Computed values

Experiment gives SrMoO4 (scheelite, I41/a) a bulk modulus of 71 GPa (powder, 300 K, high-pressure x-ray diffraction). Calculations on strontium molybdate (I41/amd, #141) with r2SCAN yield a bulk modulus of 68 GPa.